rhombohedral ordered In0.5Al0.5Se (R-3m, No. 166) / DFT (PBEsol) (remark: without LO-TO splitting) / top zone-centre optical mode: 335 cm^-1
NbFeSb half-Heusler, -2% (001) biaxial strain / DFT (PBEsol) (remark: without LO-TO splitting) / top zone-centre optical mode: 286 cm^-1
Cs2SiClBr5 (I4mm) / hybrid DFT (HSE06) (remark: without LO-TO splitting) / top zone-centre optical mode: 398 cm^-1
hexagonal diamond Si (P63/mmc), +1% uniaxial strain along [0001], other dimensions held / DFT (LDA) (remark: without LO-TO splitting) / top zone-centre optical mode: 505 cm^-1 [experiment: unstrained Si (4-layer polytype, P63/mmc): highest zone-centre phonon = 516 cm⁻¹ (powder, Raman at room temperature)]
double perovskite Cs2NaFeCl6 (Fm-3m) / MS2 (remark: without LO-TO splitting) / top zone-centre optical mode: 284 cm^-1 [experiment: highest zone-centre phonon = 299.7 cm⁻¹ (single crystal, 110 K, polarised Raman scattering)]
hexagonal ScInS2 (scandium indium sulfide) (P63/mmc, No. 194) / DFT (PBEsol) (remark: without LO-TO splitting) / top zone-centre optical mode: 360 cm^-1
Cs2CuCl4 (Pnma) / r²SCAN+rVV10 (remark: without LO-TO splitting) / top zone-centre optical mode: 302 cm^-1
orthorhombic S1 Se1 Te4 Zn6 (I222, No. 23), -1.6% (010) biaxial strain / hybrid DFT (HSE06) (remark: without LO-TO splitting) / top zone-centre optical mode: 271 cm^-1
half-Heusler LiAlGe / DFT (r2SCAN) (remark: without LO-TO splitting) / top zone-centre optical mode: 346 cm^-1
CuInTe2 (R3m) / DFT (PBEsol) (remark: without LO-TO splitting) / top zone-centre optical mode: 188 cm^-1
monoclinic ordered Li0.2K0.4Rb0.4F (C2/m, No. 12) / PET-MAD-S 1.6+D3(BJ) (machine-learned potential) (remark: without LO-TO splitting) / top zone-centre optical mode: 362 cm^-1
cubic Bi4Ir6O19 (bismuth iridium oxide) (I23, No. 197) / DFT (r2SCAN) (remark: without LO-TO splitting) / top zone-centre optical mode: 750 cm^-1
In3Ga2P2Sb3 (R3m), +0.5% uniaxial strain along [0001] / DFT (PBEsol) (remark: without LO-TO splitting) / top zone-centre optical mode: 309 cm^-1
tetragonal LaCo2Ga2B (lanthanum cobalt gallium boride) (P4/mmm, No. 123), strained +1.12% in shear between [100] and [001] / PET-OMat-S (machine-learned potential) (remark: without LO-TO splitting) / top zone-centre optical mode: 528 cm^-1
Ruddlesden-Popper Ba2ZrO4, at 3 GPa / SOGGA (remark: without LO-TO splitting) / top zone-centre optical mode: 555 cm^-1
Sr3SbP (Pnma) / r²SCAN+rVV10 (remark: without LO-TO splitting) / top zone-centre optical mode: 272 cm^-1
MgCaO2 (R-3m), -2.4% biaxial strain in the (0001) plane / DFT (LDA) (remark: without LO-TO splitting) / top zone-centre optical mode: 553 cm^-1
tetragonal Ba2AgAu4Sb3 (barium silver gold antimonide) (P-4m2, No. 115) / PET-OMAD-S (machine-learned potential) (remark: without LO-TO splitting) / top zone-centre optical mode: 163 cm^-1
cubic TiRuFeGe (titanium ruthenium iron germanide) (F-43m, No. 216) / MACE-MPA-0 (machine-learned potential) (remark: without LO-TO splitting) / top zone-centre optical mode: 254 cm^-1
tetragonal Cu4PtAl5 intermetallic (P4/mmm, No. 123) / PET-MAD-S 1.6 (machine-learned potential) (remark: without LO-TO splitting) / top zone-centre optical mode: 356 cm^-1
InGa2Zn (P4/mmm) / hybrid DFT (HSE06) (remark: doubtful: it relaxed to a cell whose proportions differ from the given one's by over 8%; without LO-TO splitting) / top zone-centre optical mode: 156 cm^-1
triclinic C10H24Cu2N4O8 (P-1, No. 2) / r²SCAN+D3(BJ) (remark: not the ground state; without LO-TO splitting) / top zone-centre optical mode: 3177 cm^-1
monoclinic F4 Sb1 Tl1 (C2, No. 5), (001) biaxial strain, ε_∥ = +2%, ε_⊥ = 0 / DFT (r2SCAN) (remark: without LO-TO splitting) / top zone-centre optical mode: 521 cm^-1
tetragonal Fe2CuAl3 intermetallic (P4/mmm, No. 123), uniaxial [110] strain of +1.5% / PET-OMat-S (machine-learned potential) (remark: without LO-TO splitting) / top zone-centre optical mode: 372 cm^-1
monoclinic AgBa2Br5 (silver barium bromide) (C2/c, No. 15), constrained to the AgPb2Br5 lattice / DFT (PBEsol) (remark: without LO-TO splitting) / top zone-centre optical mode: 163 cm^-1
orthorhombic Cd1 Hg2 S2 Se1 (Cmc21, No. 36) / PET-MAD-S 1.6 (machine-learned potential) (remark: without LO-TO splitting) / top zone-centre optical mode: 275 cm^-1
hexagonal Ba3Mg3In2Ga intermetallic (P-62m, No. 189) / PET-OMAD-S (machine-learned potential) (remark: without LO-TO splitting) / top zone-centre optical mode: 183 cm^-1
tetragonal Ti3RuCd2 intermetallic (P4/mmm, No. 123) / DFT (r2SCAN) (remark: doubtful; without LO-TO splitting) / top zone-centre optical mode: 286 cm^-1
1:2 ordered perovskite Ba3MgNb2O9 / DFT (r2SCAN) (remark: without LO-TO splitting) / top zone-centre optical mode: 786 cm^-1 [experiment: highest zone-centre phonon = 789 cm⁻¹ (Raman spectroscopy)]
trigonal Ba3 Mg1 Nb1 O9 Ta1 (P3m1, No. 156) / DFT (r2SCAN) (remark: without LO-TO splitting) / top zone-centre optical mode: 802 cm^-1
Mn2ScInO6 (R3) / r²SCAN+U (remark: without LO-TO splitting) / top zone-centre optical mode: 603 cm^-1
Ba2BiO3F (P4/nmm) / SevenNet-l3i5 (machine-learned potential) (remark: without LO-TO splitting) / top zone-centre optical mode: 514 cm^-1